interface between Pd(001) and LiF(110) (rock salt structure); r2SCAN+rVV10 with HSE06 band edges; n-SBH: 6.49 eV
trigonal ordered Hf$_{0.5}$Zr$_{0.5}$Se$_{1.5}$Te$_{0.5}$ (P3m1), (0001)-plane biaxial strain: +2%, cell clamped out of plane; r2SCAN+rVV10 (remark: without LO-TO splitting); highest Γ-point phonon frequency: 242 1/cm
amorphous Ca$_7$Ti$_3$; DFT-r2SCAN (remark: a learned potential made the glass; the alloy has partly unmixed); harmonic heat capacity at 100 K: 0.430 J/g·K; harmonic heat capacity at 150 K: 0.506 J/g·K; harmonic heat capacity at 200 K: 0.539 J/g·K; harmonic heat capacity at 250 K: 0.555 J/g·K; harmonic heat capacity at 300 K: 0.565 J/g·K; harmonic heat capacity at 400 K: 0.575 J/g·K
Ag7Zn (Fm-3m); DFT-r2SCAN; 450 nm reflectance: 70 %; 550 nm reflectance: 92 %; 633 nm reflectance: 93 %; 650 nm reflectance: 94 %
orthorhombic CuP$_4$N$_7$ (Pmn2$_1$); DFT-HSE06; calculated smallest valence-to-conduction band separation at the same k-point: 4.47 eV; calculated E$_g$ (with SOC): 4.45 eV
chalcopyrite MgSiAs$_2$; r2SCAN+rVV10; mass density: 3.62 g cm⁻³; ΔE vs. competing phases: -21 meV/atom; cohesive energy E$_c$: 3.60 eV atom⁻¹
cubic Ba$_2$FeTaO$_6$ (Fm$\bar{3}$m); DFT (LDA) (remark: not the ground state); largest atomic spin magnetic moment: 3.883 Bohr magnetons
CuSO4 (Pnma); DFT-r2SCAN; G-modulus: 36.3 GPa; Young modulus: 92.9 GPa; negative ratio of transverse to axial strain: 0.28; mass density: 3.89 g cm⁻³; modulus of hydrostatic compression: 66.0 GPa; universal anisotropy factor A$_U$: 0.50 [measured: density 3.902 g/cm³ (chalcocyanite, synthetic, from X-ray cell)]
Tl2W2O7 (P21/c); DFT-r2SCAN; formation energy relative to the convex hull: 0.0 meV/atom; cohesive energy E$_c$: 5.63 eV atom⁻¹; mass density: 8.71 g cm⁻³; ΔH$_f$ (incl. SOC): -1.954 eV atom⁻¹
tetragonal ordered ScPd$_2$Ga$_{0.5}$Al$_{0.5}$ (P4/mmm); DFT-r2SCAN; compression modulus: 142 GPa
orthorhombic KAuSe (Cmcm), Va$_{Au}$; r2SCAN+rVV10 with HSE06 band edges; (+/0) charge transition level above the VBM: 0.36 eV; (+/0) charge transition level below the CBM: 2.38 eV; (0/-) charge transition level above the VBM: 0.53 eV; (0/-) charge transition level below the CBM: 2.21 eV
hexagonal Nb$_2$BSe (P6$_3$/mmc); DFT-PBEsol; mass density: 7.74 g cm⁻³; ΔE vs. competing phases: 38 meV/atom; total density of states (TDOS) at E$_F$: 0.35 per eV per atom
cubic Sr$_2$CrSbO$_6$ (Fm$\bar{3}$m); r2SCAN+U; formation energy relative to the convex hull: 8 meV/atom; mass density: 6.02 g cm⁻³; ΔH$_f$ (incl. SOC): -2.606 eV atom⁻¹
orthorhombic BrF$_5$ (Cmc2$_1$); QSGW; calculated bandgap energy: 8.64 eV
tetragonal ordered Si$_{1.5}$Ge$_{0.5}$C (I$\bar{4}$m2), -1.5% isotropic strain within the (100) plane; DFT-HSE06; calculated bandgap energy: 0.00 eV
Imm2 Cu2GeTe3(010) on R-3 MnTiO3(10-14); r2SCAN+rVV10 with HSE06 band edges (remark: this method failed a lab check: a barrier's change between two metals on one substrate); n-SBH: 1.46 eV; p-SBH: 1.90 eV
Ba3Mg2As4 (C2/m), at 300 K; r2SCAN+rVV10; phonon frequency at which cumulative κ$_{lat}$ reaches 50% of the total: 44 1/cm; phonon frequency at which cumulative κ$_{lat}$ reaches 90% of the total: 100 1/cm
Cs2CaCd2Te4 (P-1), Ba substituting for Cs, 1 in 8; DFT-r2SCAN; calculated largest E$_g$ near the Fermi energy: 1.734 eV; calculated electronic gap between occupied and empty levels: 0.000 eV
In2Te5 (I4/m); r2SCAN and r2SCAN+rVV10; optical permittivity ε$_{opt}$: 12.4; ionic dielectric constant: 9.00; refraction index: 3.52; birefringence Δn: 0.593; R (below E$_g$): 0.311; electronic dipole polarizability: 45.6 Å³ per formula unit
Nd2HfS5 (Pnma), at 300 K; DFT-r2SCAN; phononic part of the thermal conductivity for heat flow along the crystallographic a axis: 2.2 W/(m·K); κ$_L$ along b: 3.6 W/(m·K); c-axis lattice thermal conductivity: 3.1 W/(m·K)
tetragonal GeO$_2$(101)/SrMoO$_4$(101); r2SCAN+rVV10; separation work: 0.63 J m-2; shortest interfacial contact distance: 1.89 Å; interfacial dipole energy: 1.60 eV
hexagonal HfPdSb (P$\bar{6}$2m); LAK; average DOS within approximately ±0.2 eV of the Fermi level: 0.737 states/eV per atom
tetragonal Ta$_5$Ru$_4$Rh (P4/mmm); DFT-r2SCAN; PDOS(E$_F$) of tantalum 5d orbitals per eV per atom of Ta: 0.79; PDOS(E$_F$) of ruthenium 4d orbitals per eV per atom of Ru: 0.61; PDOS(E$_F$) of rhodium 4d orbitals per eV per atom of Rh: 0.43
hexagonal Hf$_5$TiS$_6$ (P$\bar{6}$2m), (0001)-plane biaxial strain: +2%, cell clamped out of plane; PET-OMAD-S (machine-learned potential); lowest zone-centre optic mode frequency (negative when imaginary): 113.0 1/cm
tetragonal ordered In$_{0.5}$Ga$_{0.5}$S (I4/mcm), n-type conduction; r2SCAN+SOC (remark: The undoped crystal's own electrons and holes change the coefficient by 10 μV/K or more up to 10¹⁹ per cm³ at 300 K, up to 10²⁰ at 600 K and up to 10²⁰ at 900 K, and the second set's often at heavier doping and lower temperature too. Those values hang on the overlap, and on giving electrons and holes the same relaxation time. r2SCAN can close a real gap. HSE06 gives these bands no gap); Seebeck coefficient (1e+18 cm⁻³ doping, 300 K): -1 μV/K; Seebeck coefficient (1e+19 cm⁻³ doping, 300 K): -7 μV/K; Seebeck coefficient (1e+20 cm⁻³ doping, 300 K): -31 μV/K
cubic BAs, C$_{As}$; r2SCAN with HSE06 band edges; (0/-) charge transition level above the VBM: 0.07 eV; (0/-) charge transition level below the CBM: 1.76 eV
tetragonal Ca$_2$LaAgF$_8$ (I4/mmm); DFT-r2SCAN; 1D u$_{rms}$(Ag) at 298 K: 0.106 Å; 1D u$_{rms}$(Ca) at 298 K: 0.088 Å; 1D u$_{rms}$(La) at 298 K: 0.080 Å; 1D u$_{rms}$(F) at 298 K: 0.107 Å
trigonal ordered W$_{0.75}$Mo$_{0.25}$Te$_{0.5}$Se$_{0.5}$S (P3m1); r2SCAN+rVV10; ε″ (interband, 3 eV): 14; ε″ (interband, 5 eV): 13
cubic Er$_2$Hf$_2$O$_7$ (Fd$\bar{3}$m); DFT-HSE06 (remark: 4f levels left out); calculated smallest valence-to-conduction band separation at the same k-point: 4.48 eV; calculated E$_g$ (with SOC): 4.39 eV
LiPrGe (P-62m), holes; r2SCAN+SOC (remark: The undoped crystal's own electrons and holes change the coefficient by 10 μV/K or more up to 10²⁰ per cm³ at 300 K, up to 10²⁰ at 600 K and up to 10²¹ at 900 K, and the second set's often at heavier doping and lower temperature too. Those values, of which some even have their sign reversed, hang on the overlap, and on giving electrons and holes the same relaxation time. r2SCAN can close a real gap. In the DFT code and without spin-orbit coupling, HSE06 gives these bands no gap); Seebeck coefficient (1e+18 cm⁻³ doping, 900 K): -28 μV/K; Seebeck coefficient (1e+19 cm⁻³ doping, 900 K): -24 μV/K; Seebeck coefficient (1e+20 cm⁻³ doping, 900 K): 19 μV/K; Seebeck coefficient (1e+21 cm⁻³ doping, 900 K): 122 μV/K
NiCu7 (Fm-3m), on the lattice of PdCu7; DFT-r2SCAN; nearest-neighbor distance averaged over all atoms: 2.566 Å; average nearest-neighbor distance at the 12-coordinate Ni site: 2.566 Å
rhombohedral CsBrF$_6$ (R$\bar{3}$m); PBEsol+D3(BJ); V/N: 17.5 Å³ per atom [measured: CsBrF6 (R-3): volume 17.48 Å³/atom (diffraction)]